Computed values

PBEsol run on cubic HfTa3 (Fm-3m, No. 225) finished: theoretical density = 16.27 g/cc, mean nearest-neighbour distance = 2.881 Å, unit-cell edge length a = 6.653 Å, average nearest-neighbor distance at the 8-coordinate Hf site = 2.881 Å
r2SCAN+rVV10 run on cubic EuPo (Fm-3m, No. 225) finished: density of electronic states at εF = 0.13 per eV per atom
r2SCAN with HSE06 band edges run on LiGeBO4 (I-4), Li vacancy (remark: further charges may be stable) finished: luminescence band width at 300 K for capture of an electron by the defect with charge 0 = 0.87 eV
r2SCAN+U run on monoclinic CaMgCrO4F (C2/c, No. 15) finished: density of states effective mass for electrons = 6.8 m_0, effective density of states in the conduction band at 300 K = 4.4e+20 cm^-3, separation between the lowest conduction band and the next one of the same spin = 0.88 eV, hole effective mass = 13 m_0, DOS effective mass m*_DOS (holes) = 19 m_0, VB effective density of states at 300 K = 2e+21 cm^-3
r2SCAN run on rhombohedral Mg3Au4Ge (R-3m, No. 166) finished: reflectivity at 450 nm = 80 %, reflectivity at 550 nm = 78 %, reflectivity at 633 nm = 76 %, reflectivity at 650 nm = 76 %
r2SCAN run on monoclinic SrAu2Al3 (C2/m, No. 12) finished: real permittivity ε′ at 633 nm = -6.9, absorptive part ε2 of the complex permittivity for 633 nm light = 14
r2SCAN run on tetragonal ZnAlBS4 (I-4, No. 82) finished: shear elastic modulus = 36.4 GPa, elastic modulus = 92.7 GPa, Poisson's coefficient ν = 0.27, theoretical density = 2.93 g/cc, K = 68.2 GPa, universal anisotropy factor AU = 1.2
HSE06 run on monoclinic SiO2 (C2/m, No. 12) finished: calculated Eg^dir = 8.61 eV; vs lab value: SiO2 (P42/mnm): optical gap 8.75 eV (single crystal, 290 K, optical absorption threshold)
r2SCAN run on rhombohedral Mg4Pd2PtAu (R-3m, No. 166) finished: density of electronic states at εF = 0.31 per eV per atom
PBEsol run on HgGeSe (Pmn21) finished: E_f = -0.10 eV per atom
r2SCAN with HSE06 band edges run on GaZn gate electrode on amorphous ZrO2 (remark: a learned potential made the glass; doubtful) finished: ΦBp = 4.00 eV
r2SCAN+U run on tetragonal Fr2MoOF5 (I4mm, No. 107) finished: fully spin-polarised energy range at the top of the valence band = 2.48 eV, opposite-spin conduction band edge above the CBM = 0.59 eV
r2SCAN run on rhombohedral Li2Pr2Cu15 (R-3m, No. 166) finished: bulk elastic modulus = 108 GPa
HSE06 run on hexagonal SrPtZn (P-6m2, No. 187), (11-20) face, 8.6 Å film (remark: doubtful) finished: electronic DOS in a window of about ±0.2 eV centered on the Fermi energy = 0.396 states/eV per atom
r2SCAN run on trigonal Rb2Pb2Ti2O7 (P-3m1, No. 164) finished: Ti 3d orbital occupancy per atom = 2.1, Ti 3d-band center vs. VBM (occupied states) = -2.40 eV, O 2p orbital occupancy per atom = 4.9, O 2p-band center vs. VBM (occupied states) = -1.73 eV
r2SCAN run on CaIn2O4 (Fd-3m) finished: V/N = 14.3 A^3/atom
r2SCAN run on trigonal LaMgRh2Si2 (P-3m1, No. 164) finished: Vzz at the La nucleus = -0.15 ×10²¹ V/m², electric field gradient asymmetry η at the lanthanum nucleus = 0.00, absolute value of eQV_zz/h at the lanthanum nucleus = 0.768 MHz, frequency of the uppermost La NQR line = 0.165 MHz, Vzz at the Mg nucleus = 2.36 ×10²¹ V/m², electric field gradient asymmetry η at the magnesium nucleus = 0.00
r2SCAN+SOC run on monoclinic AuGeAs (C2, No. 5), p-type carriers (remark: The undoped crystal's own electrons and holes change the coefficient by 10 μV/K or more up to 10¹⁹ per cm³ at 600 K and up to 10²⁰ at 900 K, and the second set's often at heavier doping and lower temperature too. Those values hang on the gap, and on giving electrons and holes the same relaxation time. r2SCAN usually makes a gap too narrow. HSE06 gives these bands a gap of 0.46 eV) finished: Seebeck coefficient (1e+18 cm⁻³ doping, 900 K) = 22 uV/K, Seebeck coefficient (1e+19 cm⁻³ doping, 900 K) = 117 uV/K, Seebeck coefficient (1e+20 cm⁻³ doping, 900 K) = 236 uV/K, Seebeck coefficient (1e+21 cm⁻³ doping, 900 K) = 113 uV/K
r2SCAN run on Ti2FeNiPt2Ga2 (P-4m2) finished: PDOS(EF) of titanium 3d orbitals per eV per atom of Ti = 0.65, PDOS(EF) of iron 3d orbitals per eV per atom of Fe = 0.56, PDOS(EF) of nickel 3d orbitals per eV per atom of Ni = 0.70, PDOS(EF) of platinum 5d orbitals per eV per atom of Pt = 0.25, PDOS(EF) of gallium 4s orbitals per eV per atom of Ga = 0.027, PDOS(EF) of gallium 4p orbitals per eV per atom of Ga = 0.23
r2SCAN run on tetragonal Nd2BiO (P4/nmm, No. 129) finished: shear elastic modulus = 36 GPa, elastic modulus = 94 GPa
r2SCAN run on rhombohedral BaSn4(PO4)6 (R-3, No. 148) finished: formation energy relative to the convex hull = 0.0 meV atom⁻¹, E_coh = 5.30 eV per atom, theoretical density = 4.13 g/cc, formation energy with SOC = -2.335 eV per atom
r2SCAN+rVV10 run on non-crystalline GeAsS (atomic ratio Ge:As:S = 29:34:37) (remark: a learned potential made the glass; its conductivities tend to be high) finished: k_min(300 K) in the Cahill-Pohl model = 0.41 W/m·K, κ_min (Cahill-Pohl, high-T limit) = 0.42 W/m·K, longitudinal acoustic (LA) sound velocity vLA = 3.04 km/s, shear-wave velocity VS = 1.73 km/s
r2SCAN+rVV10 shifted to the HSE06 gap run on SrInAlTe4 (P4/nbm) finished: calculated absorption threshold measured from the band-gap energy = 0.35 eV, lowest photon energy with direct absorption coefficient α_dir ≥ 10 μm⁻¹ = 2.49 eV, 589 nm absorption coefficient due to k-conserving transitions = 2.5 per μm, ideal solar conversion efficiency of a 0.5 micron thick PV cell without phonon-assisted absorption = 20.1 %
r2SCAN+rVV10 run on monoclinic KLuGeS3 (P21/m, No. 11) finished: Ge 4s-band center vs. VBM (occupied states) = -7.36 eV, Ge 4p orbital occupancy per atom = 2.1, S 3p orbital occupancy per atom = 4.7, S 3p-band center vs. VBM (occupied states) = -2.74 eV
r2SCAN run on rhombohedral Y4Ti3SnO14 (R-3m, No. 166) (remark: has imaginary modes; without LO-TO splitting) finished: highest phonon wavenumber at q = 0 (without LO–TO splitting) = 784 1/cm
PBEsol run on rhombohedral CoCu3 (R-3m, No. 166) finished: electronic DOS in a window of about ±0.2 eV centered on the Fermi energy = 0.666 states/eV per atom, average band velocity magnitude at EF = 4.251 10⁵ m/s, spin polarisation near the Fermi level = -49.95 %, GH = 70.59 GPa, E_Hill = 187.5 GPa, C11 = 308.7 GPa
r2SCAN run on monoclinic AgZn6Al2 (C2/m, No. 12) finished: bulk resistivity times mean free path along the axis where the product is largest = 14.7 ×10⁻¹⁶ Ω m²
HSE06 run on NaGa2PaBr8 (P2/m) finished: calculated energy gap = 1.53 eV
r2SCAN+rVV10 run on orthorhombic C7H6BNO2 (Fdd2, No. 43) finished: formation energy relative to the convex hull = 327 meV atom⁻¹, E_coh = 5.28 eV per atom, theoretical density = 1.51 g/cc
SCAN run on hexagonal Ti4AsN2S (P-6m2, No. 187) finished: V/N = 12.4 A^3/atom
r2SCAN run on orthorhombic CaPbGa4O8 (Imm2, No. 44) finished: CBM effective mass = 1.30 m_0
r2SCAN run on tetragonal Hf4ZrMnSb2 (I4/mcm, No. 140) finished: absolute value of eQV_zz/h at the zirconium nucleus = 26.2 MHz, frequency of the uppermost Zr NQR line = 7.87 MHz, Vzz at the Mn nucleus = -0.11 ×10²¹ V/m², electric field gradient asymmetry η at the manganese nucleus = 0.00, absolute value of eQV_zz/h at the manganese nucleus = 0.888 MHz, frequency of the uppermost Mn NQR line = 0.266 MHz